DFT results

We ran PBEsol on CaMgS2 (space group R-3m, No. 166) and found that its lowest optical phonon at the zone centre (negative if imaginary) is 174.9 cm⁻¹, its mean lattice thermal conductivity at 300 K is 11.23 W/(m K), its lattice thermal conductivity across the c axis at 300 K is 10.84 W/(m K), its lattice thermal conductivity along the c axis at 300 K is 12.02 W/(m K) and its mean lattice thermal conductivity at 300 K with a single isotope of each element is 11.71 W/(m K). When Si0.9Ge0.1 (alloy, Fd-3m) is measured, the thermal conductivity is 10 W/(m K) (323 K, approximate value, thin film). We ran PET-MAD-S 1.6 (machine-learned potential) on GeSi9 (space group R3m, No. 160) and found that its lowest optical phonon at the zone centre (negative if imaginary) is 71.11 cm⁻¹, its mean lattice thermal conductivity at 300 K is 74.30 W/(m K), its lattice thermal conductivity across the c axis at 300 K is 89.97 W/(m K), its lattice thermal conductivity along the c axis at 300 K is 42.94 W/(m K) and its mean lattice thermal conductivity at 300 K with a single isotope of each element is 81.91 W/(m K). We ran HSE06 on LiNb3O8 (space group C2/c) and found that its lowest optical phonon at the zone centre (negative if imaginary) is 66.17 cm⁻¹. When HfPd (space group Cmcm) is calculated with WC, the lowest optical phonon at the zone centre (negative if imaginary) is 94.18 cm⁻¹. We ran PBEsol on Ba2HfSe4 (space group I4/mmm, No. 139) and found that its lowest optical phonon at the zone centre (negative if imaginary) is -31.95 cm⁻¹. We ran PET-OMat-S (machine-learned potential) on CaGa2Li2Sc (space group P-3m1, No. 164) and found that its lowest optical phonon at the zone centre (negative if imaginary) is 87.64 cm⁻¹. When Ag2Ca3Mg (space group P4/mmm, No. 123) is calculated with HSE06, the lowest optical phonon at the zone centre (negative if imaginary) is 55.76 cm⁻¹. When TiIrBi (space group F-43m) (at 2 GPa) is calculated with PBEsol, the lowest optical phonon at the zone centre (negative if imaginary) is 168.6 cm⁻¹. We ran PBEsol on HgLi2MgN2 (space group R3m, No. 160) and found that its lowest optical phonon at the zone centre (negative if imaginary) is 111.3 cm⁻¹. When Al3NbRh2 (space group P4/mmm, No. 123) is calculated with HSE06, the lowest optical phonon at the zone centre (negative if imaginary) is 116.8 cm⁻¹. In the lab, unstrained MgAl2O4 (spinel, Fd-3m) shows a thermal conductivity of 0.15 W/(cm K) (single crystal, 298 K). We ran PBEsol on MgAl2O4 spinel (space group Fd-3m) (-0.8% uniaxial strain along [110]) and found that its lowest optical phonon at the zone centre (negative if imaginary) is 251.5 cm⁻¹, its mean lattice thermal conductivity at 300 K is 34.83 W/(m K) and its mean lattice thermal conductivity at 300 K with a single isotope of each element is 35.24 W/(m K). When Ir2RhV (space group P4/mmm, No. 123) (+1% isotropic strain within the (110) plane) is calculated with HSE06, the lowest optical phonon at the zone centre (negative if imaginary) is 78.97 cm⁻¹. When Cu2O3Sr (space group Pmmn, No. 59) is calculated with PBEsol, the lowest optical phonon at the zone centre (negative if imaginary) is 30.63 cm⁻¹. When Li4HF3 (space group Pm-3m) (+0.75% shear strain between [110] and [001]) is calculated with PBEsol, the lowest optical phonon at the zone centre (negative if imaginary) is 234.8 cm⁻¹, the mean electronic relative permittivity is 2.364 and the long-wavelength refractive index (mean over directions) is 1.537. When antiperovskite Ca3OSn (ε_biax = +1.5% in the (111) plane, all other strains zero) is calculated with HSE06, the lowest optical phonon at the zone centre (negative if imaginary) is 105.1 cm⁻¹. When Ca3F3N (space group Pm-3m, No. 221) is calculated with LDA, the lowest optical phonon at the zone centre (negative if imaginary) is 140.9 cm⁻¹, the mean electronic relative permittivity is 3.537, the long-wavelength refractive index (mean over directions) is 1.881 and the birefringence (extraordinary less ordinary index) is 0.000. When AlGa2Hf (space group I4/mmm, No. 139) is calculated with PET-OMat-S (machine-learned potential), the lowest optical phonon at the zone centre (negative if imaginary) is 84.96 cm⁻¹. When Ta2NbGa2 (space group P4/mbm) (on the lattice of Ta2NbSi2) is calculated with r²SCAN, the lowest optical phonon at the zone centre (negative if imaginary) is 91.55 cm⁻¹. When Cu2FeSn4 (space group I4/mmm, No. 139) is calculated with HSE06, the lowest optical phonon at the zone centre (negative if imaginary) is -66.38 cm⁻¹. We ran r²SCAN on AgCuZr (space group I4mm, No. 107) and found that its lowest optical phonon at the zone centre (negative if imaginary) is 142.6 cm⁻¹. When BHg2LiSe4 (space group I-4, No. 82) (-3% isotropic strain within the (001) plane) is calculated with PBE0, the lowest optical phonon at the zone centre (negative if imaginary) is 32.29 cm⁻¹. In experiments on O2Si (P3121), the thermal conductivity is 10.4 W/(m K) (single crystal, along c, 300 K, TPRC recommended value from compiled measurements). In experiments on O2Si (amorphous, fused silica (transparent)), the thermal conductivity is 1.38 W/(m K). In experiments on O2Si (α-quartz, P3121), the thermal conductivity is 6.23 W/(m K) (single crystal, in the basal plane, 323 K). When β-cristobalite O2Si (space group I-42d, No. 122) is calculated with PBEsol, the lowest optical phonon at the zone centre (negative if imaginary) is 123.6 cm⁻¹, the mean lattice thermal conductivity at 300 K is 10.16 W/(m K), the lattice thermal conductivity across the c axis at 300 K is 10.52 W/(m K), the lattice thermal conductivity along the c axis at 300 K is 9.428 W/(m K) and the mean lattice thermal conductivity at 300 K with a single isotope of each element is 10.17 W/(m K). When Ti4W (space group I4/m) is calculated with EAM (force field), the lowest optical phonon at the zone centre (negative if imaginary) is 137.6 cm⁻¹. We ran r²SCAN+D3(BJ)-ATM on AlAsO6Sr2 (space group Fm-3m, No. 225) (-1% [111] uniaxial strain) and found that its lowest optical phonon at the zone centre (negative if imaginary) is 125.6 cm⁻¹, its mean electronic relative permittivity is 3.781, its long-wavelength refractive index (mean over directions) is 1.944 and its birefringence (extraordinary less ordinary index) is -0.004.